When La2CrO2Se2 (P-1) (temp. 300 K) is calculated with r2SCAN, the grain-interior phonon thermal conductivity parallel to a at 100 nm grain size is 3.0 W/m·K, the lattice thermal conductivity κL of an individual 100 nm crystallite along the b axis is 3.1 W/m·K and the intragranular κ_lat along the c axis (grain size 100 nm) is 1.9 W/m·K.
When Pt3TeO8 (P63mc) is calculated with r2SCAN shifted to the HSE06 gap, the static refractive index n(0) is 2.71, the ε∞ is 7.32, the refractive index n (λ = 589 nm) is 3.00, the optical birefringence (λ → ∞) is 0.277, the refractive-index anisotropy at 589 nm is 0.429 and the direct absorption onset at α = 1 μm⁻¹ is 1.59 eV.
We ran r2SCAN on ordered Mg0.5Hg0.5SiP2 (I-4) and found that its rate of change of band-gap energy with temperature at room temperature is -0.52 meV/K, its zero-point renormalization of the band gap is -103 meV, its band-gap renormalisation ΔEg at room temperature is -205 meV, its band gap shift ΔEg at room temperature relative to 0 K is -102 meV and its average electronic dielectric constant is 9.70.
We ran r2SCAN shifted to the HSE06 gap on CaAgBiS3 (P21/m) and found that its computed optical absorption onset relative to Eg is 0.54 eV, its direct absorption onset at α = 10 μm⁻¹ is 3.06 eV, its absorption coefficient at 589 nm from direct transitions is 0.15 per μm and its ideal solar cell efficiency η (thickness L = 0.5 μm, direct absorption) is 12.0 %.
When NiF3 (P2/m) is calculated with r2SCAN+U+rVV10, the conduction-band effective mass is 6.10 m₀.
We ran r2SCAN on Sc2Ti4Sn3C3 (C2/c) and found that its worst-axis ρ0λ is 38.5 ×10⁻¹⁶ Ω m².
When the Al_{Sn} defect in SrLaFeSnO6 (Pc) (1/4 substitution) is calculated with HISS (remark: not the ground state), the computed largest Eg near the Fermi energy is 3.590 eV, the computed energy of the lowest unoccupied state relative to the highest occupied state is 0.000 eV, the net spin magnetization integrated over the cell is 19 Bohr magnetons and the largest local magnetic moment (spin contribution) is 4.168 Bohr magnetons.
When Ca2PtAg (P21/m) is calculated with r2SCAN, the stiffness matrix element C46 is -1.7 GPa.
We ran r2SCAN on Zr6Ni16Al7 (Fm-3m) and found that its unscreened Drude plasma frequency ħω_p is 2.33 eV, its lowest-energy plasmon is 16.13 eV, its −ε1/ε2 at 633 nm is 0.22, its αs (opaque sample) is 38 %, its visible light transmission (VLT) through a 10 nm film is 22 % and its mean interband ε″ (800–2500 nm) is 48.
We ran PET-OMAD-S (machine-learned potential) on MgPbSn2Te4 (P2/m) and found that its isotropic shear modulus μ (Hill approximation) is 23.16 GPa, its modulus of elasticity (Hill average) is 58.69 GPa, its Poisson's ratio (Hill) is 0.267, its polycrystalline longitudinal sound velocity is 3.306 km/s, its S-wave velocity of the polycrystalline material is 1.864 km/s and its elastic Debye temperature θD is 197.6 K.
We ran r2SCAN on Na3Al(SO4)3 (R-3) and found that its unsigned quadrupole coupling constant (QCC) of S is 5.31 MHz and its highest pure quadrupole resonance frequency of sulfur is 3.05 MHz.
We ran SevenNet-0 (machine-learned potential) on CoIn2 (I4/mcm) and found that its isotropic shear modulus μ (Hill approximation) is 18.76 GPa, its modulus of elasticity (Hill average) is 50.92 GPa, its elastic tensor component C11 is 97.26 GPa, its elastic tensor component C12 is 52.31 GPa, its elastic tensor component C13 is 44.20 GPa and its elastic tensor component C33 is 69.27 GPa.
When the V_{Ti} defect in Rb2Cu2TiS4 (P42/mcm) is calculated with HSE06, the ε(1−/2−) − Ev is 1.69 eV, the Ec − ε(1−/2−) is 0.95 eV and the ε(2−/3−) − Ev is 2.42 eV.
When Rb2NaTiBr6 (C2/m) is calculated with r2SCAN+U+rVV10, the local magnetic moment on Ti is 0.88 Bohr magnetons.
We ran HSE06 on the V_{Ca} defect in SrCaNF (R3m) (remark: further charges may be stable) and found that its Ec − ε(4+/3+) is 2.11 eV, its ε(1−/2−) − Ev is 1.20 eV and its Ec − ε(1−/2−) is 1.65 eV.
We ran r2SCAN+SOC on positive charge carriers (holes) in BaLaAuS3 (Cmcm) and found that its thermopower S with 1e+18 carriers/cm³ at 600 K is 645 μV/K, its thermopower S with 1e+19 carriers/cm³ at 600 K is 448 μV/K, its thermopower S with 1e+20 carriers/cm³ at 600 K is 263 μV/K and its thermopower S with 1e+21 carriers/cm³ at 600 K is 130 μV/K.
When Ge2Sn2SSe3 (Pmm2) is calculated with r2SCAN, the volumetric mass density is 5.417 g/cc, the mean NN distance is 2.679 Å, the lattice parameter a is 3.987 Å, the unit cell dimension b is 5.815 Å, the lattice parameter c is 8.616 Å and the average distance from the Ge site to its 6 nearest neighbors is 2.893 Å.
We ran r2SCAN on Y3Mg3IrCuAu (P-6) and found that its Y 4d electron count per atom (filled states) is 2.3, its Y 4d-band center vs. EF (occupied states) is -2.10 eV, its Ir 5d electron count per atom (filled states) is 8.3, its Ir 5d-band center vs. EF (occupied states) is -2.58 eV, its Cu 3d electron count per atom (filled states) is 9.8 and its Cu 3d-band center vs. EF (occupied states) is -3.21 eV.
When ordered Sr0.2Ca0.8Te (I4/mmm) is calculated with r2SCAN+rVV10, the me* in the ab plane is 0.35 m₀ and the effective mass of electrons along the crystallographic c axis is 0.41 m₀.
We ran r2SCAN+SOC on ZrCoP (Pnma) (remark: The undoped crystal's own electrons and holes change the coefficient by 10 μV/K or more up to 10²¹ per cm³ at 300 K, up to 10²¹ at 600 K and up to 10²¹ at 900 K, and the second set's often at heavier doping and lower temperature too. Those values, of which some even have their sign reversed, hang on the overlap, and on giving electrons and holes the same relaxation time. r2SCAN can close a real gap. HSE06 gives these bands no gap) and found that its ratio of electrical conductivity to relaxation time at room temperature without doping is 20 ×10¹⁸ per Ω m s, its ratio of electrical conductivity to relaxation time at 600 K without doping is 26 ×10¹⁸ per Ω m s and its ratio of electrical conductivity to relaxation time at 900 K without doping is 33 ×10¹⁸ per Ω m s.
In the lab, unstrained Au3Cu (Pm-3m) shows a volume of 15.58 Å³/atom (diffraction). We ran EAM (force field) on L12 Au3Cu (biaxial ε∥ = +1%, (110) plane) and found that its atomic volume is 15.4 A^3/atom.
We ran r2SCAN on Ca8NiAg2 (C2/m) and found that its density of states at the Fermi level is 0.73 per eV per atom.
We ran spin-polarised G0W0 from HSE06 (with r2SCAN+U's spin-orbit coupling added) on Fe2GeO4 (Fd-3m) and found that its conduction-band-edge exchange splitting ΔEex (G₀W₀/HSE06 + SOC) is 0.00 eV, its HSE06+G0W0 band gap with spin-orbit coupling is 2.55 eV and its HSE06+G0W0+SOC energy of the lowest empty d level relative to the conduction band minimum is 1.33 eV.
When LiCuMgSe2 (P3m1) is calculated with HSE06, the computed energy gap is 2.12 eV.
We ran MACE-MPA-0 (machine-learned potential) on ScTiNi4 (F-43m) and found that its lowest ω_opt(Γ) (< 0 if imaginary) is 86.31 cm^-1.
We ran r2SCAN+rVV10 on Ba4SrS5 (Immm) (at 600 K) and found that its median mean free path of heat carriers is 31 nm, its thermal-conductivity-weighted median phonon group velocity is 2.1 km/s and its thermal-conductivity-weighted median phonon lifetime is 13 ps.
We ran HSEsol on CoPSe (P21/c) (+1.2% biaxial strain in the (100) plane) and found that its computed energy gap is 0.79 eV.
When ordered Ta0.5Nb0.5CoSn (Pm) is calculated with r2SCAN shifted to the HSE06 gap, the static refractive index n(0) is 4.41, the ε∞ is 19.5, the refractive index n (λ = 589 nm) is 6.39, the optical birefringence (λ → ∞) is 0.001, the refractive-index anisotropy at 589 nm is 0.031 and the direct absorption onset at α = 1 μm⁻¹ is 1.91 eV.
We ran r2SCAN on Mg5RhAu2 (Pbam) and found that its atomic volume is 17.4 A^3/atom.
When the V_{Zr} defect in half-Heusler ZrRhSb is calculated with r2SCAN with HSE06 band edges, the ε(1−/2−) − Ev is 0.61 eV, the Ec − ε(1−/2−) is 0.92 eV, the ε(2−/3−) − Ev is 0.69 eV and the Ec − ε(2−/3−) is 0.85 eV.
As measured, Co2SiO4 (Pnma) has a = 10.296, b = 5.998, c = 4.781 Å (diffraction, on the paper's own axes). When Co2SiO4 (dicobalt silicate) (Pnma) is calculated with MS2, the lattice parameter a is 10.248 Å, the unit cell dimension b is 5.983 Å and the lattice parameter c is 4.785 Å.
When LaCu4Zn2 (I4/mmm) is calculated with r2SCAN, the worst-axis ρ0λ is 13.9 ×10⁻¹⁶ Ω m².